Simulation summary

Calculations on AlCaTeBr₃ (P3m1) with r2SCAN yield a ΔEf of -1.6 eV atom⁻¹.
Calculations on Rh₃Pt₅ (I4/mmm) with r2SCAN yield a density of states N(E) averaged over approximately EF ± 0.4 eV of 1.542 states/eV per atom.
With PBE+D3(BJ), we obtain for an ultrathin sheet of AsSbSTe₂ (R3m) (1 layer thick) a cleaving energy of 0.5 J/m2.
Calculations on NiCuLiF₆ (R3) with r2SCAN+U yield a mass density of 4.17 g cm⁻³ and a decomposition energy ΔEd (compound minus competing phases) of 31 meV/atom.
Calculations on IrNb₂Ta₃B₂ (Amm2) with r2SCAN yield a mass density of 13.75 g cm⁻³, a decomposition energy ΔEd (compound minus competing phases) of 125 meV/atom, a crystal binding energy relative to isolated atoms of 7.60 eV atom⁻¹ and an electronic density of states at the Fermi level N(EF) of 0.47 per eV per atom.
When InPS4 (I-4) is measured, the volume is 23.87 Å³/atom (diffraction). Calculations on InPS₄ (I-4) with PET-OMat-S+D3(BJ) (machine-learned potential) yield a V/N of 24 Å^3/atom.
Calculations on Ge₅C (I-4m2) with PBE yield a V/N of 20 Å^3/atom.
As measured, Li2CN2 (I4/mmm) has a density of 1.51 g/cm³ (tetragonal). Calculations on Li₂CN₂ (I4/mmm) with r2SCAN yield a mass density of 1.54 g cm⁻³, a decomposition energy ΔEd (compound minus competing phases) of -366 meV/atom and a crystal binding energy relative to isolated atoms of 4.83 eV atom⁻¹.
Calculations on TcMnO₃ (P-1) with r2SCAN+U yield a mass density of 5.94 g cm⁻³.
Calculations on Be₂Ir₂Mg (I4/mmm) with r2SCAN yield a ΔEf of -0.4 eV atom⁻¹.
Calculations on HgPbO₂ (R-3m) (lattice fixed to that of BaHgO₂) with SevenNet-l3i5 (machine-learned potential) yield a lowest Γ-point phonon frequency excluding acoustic modes (imaginary reported as negative) of -57.99 1/cm.
Calculations on rock salt TiN (uniaxial strain ∥ [110]: -3.6%, transverse dimensions constant) with r2SCAN yield a lowest Γ-point phonon frequency excluding acoustic modes (imaginary reported as negative) of 523.7 1/cm.
With DD-r2SCANH with spin-orbit coupling, we obtain for SnNaF₃ (P6₃mc) a smallest vertical gap relative to the band gap Eg, both from DD-r2SCANH of 0.24 eV.
With r2SCAN+rVV10, we obtain for GdBO₃ (P2₁/c) a calculated Eg^dir of 4.75 eV.
With r2SCAN, we obtain for Al₄Ba₃O₉ (C2) a mass density of 4.20 g cm⁻³, a decomposition energy ΔEd (compound minus competing phases) of 49 meV/atom and a crystal binding energy relative to isolated atoms of 6.10 eV atom⁻¹.
With r2SCAN+rVV10, we obtain for Cr₂NiS₂Cl₄ (C2/m) a CBM spin splitting of 0.00 eV.
When unstrained ZnSe (F-43m) is measured, the thermal conductivity is 18 W/(m K) (300 K, CVD material) and the thermal conductivity is 0.19 W/(cm K) (300 K, lattice part). Calculations on cubic ZnSe (+2% axial strain in the [001] direction) with PBEsol yield a lowest Γ-point phonon frequency excluding acoustic modes (imaginary reported as negative) of 207.1 1/cm, a κl,avg (300 K) of 18.99 W/(m·K), a κL (⊥ c, 300 K) of 18.71 W/(m·K), a c-axis κ_lat at 300 K of 19.55 W/(m·K) and a directionally averaged lattice thermal conductivity at 300 K without isotope scattering of 19.97 W/(m·K).
With PET-OMAD-S (machine-learned potential), we obtain for Cd₂BaAs₂ (C2/m) a Hill shear modulus of 26.02 GPa, an E_Hill of 65.90 GPa, a Poisson's ratio (Hill) of 0.266, a polycrystalline P-wave velocity of 3.586 km s⁻¹, a polycrystalline transverse sound velocity of 2.024 km s⁻¹ and a θD from elastic constants of 224.1 K.
With r2SCAN+rVV10, from the Fermi surface, we obtain for Y₂GeN₂ (P4/nmm) an average unscreened plasma frequency of 5.90 eV.
Calculations on HgZr₃N (Pm-3m) with PBEsol yield an e-ph-limited resistivity at 300 K, minimised over current direction of 62.19 micro-ohm cm, a ratio of the resistivity along the least conductive direction to that along the most conductive of 1.00, a phonon-limited electrical resistivity at 77 K from the Ziman formula of 10.91 micro-ohm cm, a temperature coefficient of the phonon-limited resistivity at 300 K of 0.36 % per K, a τ_Drude(300 K) of 7.0 fs and a ħω_p (PBEsol) of 3.34 eV.
With r2SCAN, we obtain for Ni₂HfSi₃ (I4/mmm) a bulk modulus B of 178 GPa.
With PBEsol, we obtain for Pd5PbSi (P4/mmm) an e-ph-limited resistivity at 300 K, minimised over current direction of 11.07 micro-ohm cm, a ratio of the resistivity along the least conductive direction to that along the most conductive of 1.36, a phonon-limited electrical resistivity at 77 K from the Ziman formula of 2.57 micro-ohm cm, a temperature coefficient of the phonon-limited resistivity at 300 K of 0.35 % per K, a τ_Drude(300 K) of 36.7 fs and a ħω_p (PBEsol) of 3.15 eV.
With PET-MAD-S 1.6 (machine-learned potential), we obtain for TiWTe8 (P422) a V/N of 30 Å^3/atom.
Calculations on NiSi₈ (R3m) with r2SCAN yield a highest Γ-point phonon frequency without LO–TO splitting of 511 1/cm, a frequency of the lowest-lying optical mode of 52 1/cm and a root mean square phonon frequency ω_rms of 340 1/cm.
As measured, UB2O6 (C2) has a volume of 12.88 Å³/atom (296 K, diffraction). Calculations on UB₂O₆ (C2/m) with r2SCAN+rVV10 yield a V/N of 14 Å^3/atom.
Calculations on Na7LiSe4 (P-43m) with PBEsol yield a κl,avg (300 K) of 2.022 W/(m·K) and a directionally averaged lattice thermal conductivity at 300 K without isotope scattering of 2.030 W/(m·K).
Calculations on LiBeSi (P63/mmc) with PBEsol yield a V/N of 12 Å^3/atom.
Calculations on InPdMg₂ (F-43m) with MACE-MPA-0 (machine-learned potential) (remark: without LO-TO splitting) yield a top zone-centre optical mode of 266 1/cm.
Calculations on AlBaGeH (P3m1) with r2SCAN with independent particles and r2SCAN's gap, at long wavelengths yield a Δn(ω→0) in the IPA of 0.381 and an index of refraction n(λ → ∞) at the independent-particle level of 3.55.
Calculations on TcN₂Cl₄ (I4/m) with r2SCAN+rVV10 yield a mass density of 2.95 g cm⁻³, a decomposition energy ΔEd (compound minus competing phases) of 152 meV/atom and a crystal binding energy relative to isolated atoms of 3.67 eV atom⁻¹.
As measured, Ga2S3 (Cc) has a volume of 21.34 Å³/atom (294 K, diffraction). Calculations on Ga2S3 (Imm2) with PBEsol yield a V/N of 21 Å^3/atom.
Calculations on KCa₄B₃O₉ (Ama2) with r2SCAN yield a static k value of 15.